DFT results

[r²SCAN+rVV10 with HSE06 band edges] ScCuBaTe2Se in Cmcm, N_Se center: transition level above valence band (0/-1) = 0.01 eV, transition level below conduction band (0/-1) = 1.00 eV
[DFT-r2SCAN] Al3In3P2As4 in P3m1, biaxially strained by +1.5% in the (0001) plane: calculated band gap = 1.01 eV
[r²SCAN+rVV10] LiO(10-10) (P63/mmc)/SrNb2O6(011) (P21/c): work of separation = 1.14 J/m², shortest distance across = 1.97 Å, interface dipole = -0.54 eV
[HISS] AgCs3F4 (100) surface in Immm, d_slab = 8.1 Å (remark: doubtful: it includes the strain energy of another functional's geometry): surface energy = 0.20 J/m²
[RPA@r²SCAN] Ni3RuTaTi in R3m: formation energy = -0.24 eV per atom
[DFT-r2SCAN] Pb3SnSTeSe2 in Pmm2, uniaxial [100] strain of -1%: calculated smallest direct gap = 0.485 eV
[AK13] In2GaAl3P6 in P-4m2: calculated smallest direct gap = 2.603 eV
[r²SCAN+rVV10] Ta5Si3(101) (I4/mcm)/ZnGeN2(010) (Pna21) (remark: this method failed a lab check: work of separation): work of separation = 2.98 J/m²
[SOGGA] ZrV2S5Te in P3m1, lattice fixed to that of V2MoS5Te: density of states within about 0.2 eV of the Fermi level = 0.541 states/eV per atom, spin polarisation near the Fermi level = -29.09 %, largest spin moment on one atom = 0.681 μB
[r²SCAN+D3(BJ)] Hg4BrCl5I2 in Fmm2: volume = 31.0 Å³ per atom
[DFT-PBEsol] Co5Ge in P-3m1, at 2.5 GPa: volume = 10.7 Å³ per atom
[r²SCAN+rVV10 with HSE06 band edges] LaInO3(100) (Pnma)/XeF4(10-2) (P21/c) heterostructure: valence offset (film less substrate) = 1.25 eV, conduction offset (film less substrate) = 0.96 eV
[r²SCAN+rVV10 with HSE06 band edges] HfSiO4(101) (I41/amd)/Ag2O3(010) (Fdd2) heterostructure: valence offset (film less substrate) = -0.04 eV, conduction offset (film less substrate) = 5.55 eV
[r²SCAN+U] Mn3OF5 in C2/m: formation energy = -2.75 eV per atom
[r²SCAN with HSE06 band edges] xenotime erbium(III) phosphate, Hf_Er center, at the defect's most favorable μ limit: formation energy with Fermi level in mid gap = 0.23 eV
[DFT-r2SCAN] BS2 (boron disulfide) in P21/c: Frohlich mass (hole) = 3.5 m_e, Frohlich mass (electron) = 1.1 m_e
[DFT-r2SCAN] Sn4ZnPt3Y2 in P-4m2: states at the Fermi level = 0.38 per eV per atom
[EAM (force field)] WAu3 in Pmmn: volume = 17.5 Å³ per atom
[r²SCAN with spin–orbit coupling] AgLaTeS in R-3m: valence spin splitting = 0.00 meV, valence spin splitting coefficient α = 0.00 eV Å, conduction spin splitting = 0.00 meV, conduction spin splitting coefficient α = 0.00 eV Å
[rev-vdW-DF2] Pd2InAl in Fm-3m: density of states within about 0.2 eV of the Fermi level = 0.332 states/eV per atom, mean Fermi velocity = 10.44 10⁵ m/s
[r²SCAN+rVV10] Mn2Au2Te in P21/m (remark: the magnetic order is undecided): largest atomic moment = 4.20 μB, magnetisation = 0.25 T, size of the spin polarisation at Fermi level = 5 %, lead of parallel spins over the best other order = -63 meV per magnetic atom
[DFT-r2SCAN] MgSi2B12 in Pnma: volume = 9.4 Å³ per atom; vs measured: volume = 9.35 Å³/atom (diffraction)
[DFT-r2SCAN] W3Ti in Immm: rms displacement at 298 K (Ti, a) = 0.061 Å, rms displacement at 298 K (Ti, b) = 0.059 Å, rms displacement at 298 K (Ti, c) = 0.057 Å, rms displacement at 298 K (W, a) = 0.052 Å, rms displacement at 298 K (W, b) = 0.051 Å, rms displacement at 298 K (W, c) = 0.051 Å
[DFT-r2SCAN] Zn3Mo2O9 in P21/m: electron Frohlich coupling = 6.25, hole Frohlich coupling = 4.79, hole polaron binding = 255 meV, mean longitudinal polar phonon = 49 meV
[MGGAC] PbCd2S3 in Imm2: calculated band gap = 2.14 eV
[PBEsol+D3(BJ)] BaMgOS in P63mc: hole mass (harmonic mean over directions) = 3.256 m_e, shear modulus (Hill average) = 26.08 GPa, Young's modulus (Hill average) = 68.77 GPa, elastic constant C11 = 98.60 GPa, elastic constant C12 = 52.61 GPa
[DFT-r2SCAN] WAlGe in Fdd2: states at the Fermi level per eV per atom of its element (W 5d) = 1.09, states at the Fermi level per eV per atom of its element (Al 3p) = 0.10, states at the Fermi level per eV per atom of its element (Ge 4s) = 0.015, states at the Fermi level per eV per atom of its element (Ge 4p) = 0.088
[r²SCAN+rVV10] Sn2InYBr8 in P2/m: electron effective mass = 0.90 electron masses
[Boltzmann equation in r²SCAN+rVV10] InAsTe3 in P21/m: mean width of the phonons, as a share of their frequency, at 300 K by the Boltzmann equation in r2SCAN = 4.98 %
[r²SCAN+rVV10] V2HfSe6 in C2/m: quadrupole coupling size (V) = 4.42 MHz, highest NQR line (V) = 0.934 MHz
[MACE-MPA-0 (machine-learned potential)] RhCr in P4/mmm: elastic constant C44 = 151.5 GPa, Poisson's ratio (Hill average) = 0.223, longitudinal speed of sound in a polycrystal = 6.031 km/s, transverse speed of sound in a polycrystal = 3.603 km/s, elastic Debye temperature = 501.2 K
[DFT-r2SCAN] PdCaSrBa2 in P4/mmm: resistivity times mean free path along worst axis = 33.7 ×10⁻¹⁶ Ω m²